First-principles data

La2PdPt (P21/m) was studied in r2SCAN, where its product of resistivity and electron mean free path along the least favourable axis equals 17.2 ×10⁻¹⁶ Ω m².

BaBi<sub>2</sub>O<sub>4</sub> (No. 166) was studied in vdW-DF2, where its ΔH<sub>f</sub> equals -1.90 eV/atom.

CoNiGe (No. 62) was studied in r2SCAN, where its ħω_p equals 1.81 eV, its rms band velocity at the Fermi level equals 1.59 ×10⁵ m/s, its ρ<sub>0λ</sub> product equals 26.3 ×10⁻¹⁶ Ω m², its ω<sub>p</sub>,min equals 1.13 eV, its highest plasma frequency ω<sub>p</sub> in any direction equals 2.58 eV and its electrical resistivity times electron mean free path (ρ·λ) for transport along the best axis equals 14.0 ×10⁻¹⁶ Ω m².

BaZr<sub>2</sub>O<sub>5</sub> (No. 12) was studied in r2SCAN, where its rms atomic displacement of barium per Cartesian direction at 298 K equals 0.115 Å, its rms atomic displacement of zirconium per Cartesian direction at 298 K equals 0.068 Å and its rms atomic displacement of oxygen per Cartesian direction at 298 K equals 0.101 Å.

In experiments on BaSnO3 (Pm-3m), the longitudinal speed of sound is 6150 m/s (cubic, single crystal, 298 K, flux-grown), the transverse speed of sound is 3333 m/s, or 3.333 km/s (cubic perovskite) and the Debye temperature is 522 K (cubic, ceramic, from elastic constants, about 95% dense, ultrasonic pulse-echo). cubic perovskite BaSnO<sub>3</sub> was studied in AM05, where its longitudinal wave velocity v<sub>l</sub> equals 6.18 km s⁻¹, its shear wave velocity equals 3.64 km s⁻¹ and its θ<sub>Debye</sub> equals 498 K.

Within r2SCAN+rVV10, RbTl<sub>2</sub>HCl<sub>4</sub> (No. 42) is found to have a formation energy relative to the convex hull of 92 meV/atom, a cohesion energy of 2.91 eV/atom, a volumetric mass density of 4.14 g/cm3 and a spin-orbit-corrected formation energy per atom of -1.223 eV/atom.

orthorhombic CaTiO<sub>3</sub>(010) on top of tetragonal SnO(001) was studied in r2SCAN+rVV10, where its work of separation W<sub>sep</sub> equals 0.557 J/m2, its closest atomic contact across the interface equals 3.09 Å and its dipole potential step across the interface equals 0.979 eV.

Within r2SCAN+rVV10, KAg<sub>2</sub>AmTe<sub>4</sub> (No. 107) is found to have an occupied Am 5f band center relative to the Fermi level of -0.42 eV, a 5s-projected electron count per Te site in the occupied bands of 1.8, an occupied Te 5s band center relative to the Fermi level of -11.40 eV, a 5p-projected electron count per Te site in the occupied bands of 4.5 and an occupied Te 5p band center relative to the Fermi level of -2.94 eV.

In experiments on K6CdTe4 (P63mc), the band gap is 2.51 eV (powder, optical). K<sub>6</sub>CdTe<sub>4</sub> (No. 186) was studied in N12-SX, where its theoretical widest band gap in the vicinity of the Fermi level equals 2.488 eV and its theoretical HOMO-LUMO gap equals 2.488 eV.

Ag<sub>2</sub>RuO<sub>4</sub> (No. 12) was studied in r2SCAN, where its CIELAB lightness L* equals 69, its redness (a*) equals -4, its CIELAB yellow-blue coordinate b* equals 13 and its C*<sub>ab</sub> equals 14.

Tl<sub>2</sub>(IO<sub>3</sub>)<sub>3</sub> (No. 2) was studied in r2SCAN, where its C<sub>45</sub> equals 4.6 GPa, its C<sub>46</sub> equals -0.7 GPa and its C<sub>56</sub> equals 0.3 GPa.

When Ge3N4 (Fd-3m) is measured, the refractive index is 2.4 (Brillouin scattering combined with laser ultrasonics). Within HSE06 with independent particles, at long wavelengths, beta-Ge3N4 (P63/m) (wavelength: 589) is found to have a static refractive index (HSE06, independent-particle approximation) of 2.05 and a Δn(ω→0) (IPA on HSE06 bands) of 0.029.

K<sub>2</sub>InBiO (No. 11) was studied in r2SCAN+rVV10, where its V<sub>zz</sub> at the In nucleus equals -14.5 ×10²¹ V/m², its EFG asymmetry parameter η at the In site equals 0.48, its absolute value of the nuclear quadrupole coupling constant of indium equals 270 MHz, its highest In NQR frequency equals 44.2 MHz, its V<sub>zz</sub> at the Bi nucleus equals -27.8 ×10²¹ V/m² and its EFG asymmetry parameter η at the Bi site equals 0.07.

In the lab, Sc2Ge2O7 (C2/m) shows a refractive index of 1.847. thortveitite-type Sc<sub>2</sub>Ge<sub>2</sub>O<sub>7</sub> (No. 12) was studied in HSE06+BSE, where its E<sub>b</sub>^exc of the direct-exciton ground state equals 1.130 eV, its spectral position of the lowest-energy bright exciton equals 5.312 eV and its BSE refractive index at 589 nm equals 1.911.

Within r2SCAN+rVV10 with HSE06 band edges, rhombohedral InF<sub>3</sub>(11-20) covered by tetragonal Ba<sub>2</sub>ZrO<sub>4</sub>(001) is found to have a band offset VBM(Ba<sub>2</sub>ZrO<sub>4</sub>) − VBM(InF<sub>3</sub>) of 5.33 eV and a band offset CBM(Ba<sub>2</sub>ZrO<sub>4</sub>) − CBM(InF<sub>3</sub>) of 3.50 eV.

BaCoZn2Ge (P4/mmm) was studied in r2SCAN, where its NN Co–Ge separation equals 2.27 Å, its NN Co–Zn separation equals 2.38 Å and its NN Ba–Zn separation equals 3.29 Å.